Calculated properties

U3O8 [Cmcm]
functional: r2SCAN+U
atomic volume: 15.4 Å³ per atom
measured: volume 15.27 Å³/atom (diffraction)

WC-type ZrTe
functional: SCAN
atomic volume: 24.0 Å³ per atom
measured: volume 23.63 Å³/atom (diffraction)

Fr3ICl2 [P-3m1, #164]
functional: r2SCAN+rVV10
atomic volume: 48.7 Å³ per atom

full-Heusler PbPd2Y
functional: DFT (r2SCAN)
atomic volume: 20.0 Å³ per atom
measured: volume 19.46 Å³/atom (diffraction)

MoScAgO5 [Cmce, #64]
functional: r2SCAN+rVV10
atomic volume: 16.8 Å³ per atom

AlMoGe [P3_212, #153]
functional: DFT (r2SCAN)
atomic volume: 14.9 Å³ per atom

La2AsTe [R-3m]
functional: MS-B86bl
atomic volume: 31.7 Å³ per atom

Sc9Al3O2 [P-3m1]
functional: DFT (r2SCAN)
atomic volume: 18.3 Å³ per atom

Ta2Cs3AsS11 [P2_1/c, #14]
functional: r2SCAN+rVV10
atomic volume: 28.2 Å³ per atom
measured: volume 27.89 Å³/atom (100 K, diffraction)

W6Ga2KN9 [P-6, #174]
functional: DFT (r2SCAN)
atomic volume: 12.2 Å³ per atom

MnCrZr [Pm, #6]
functional: DFT (r2SCAN)
atomic volume: 16.6 Å³ per atom

Pt3FeNb [C2/c, #15]
functional: DFT (r2SCAN)
atomic volume: 15.2 Å³ per atom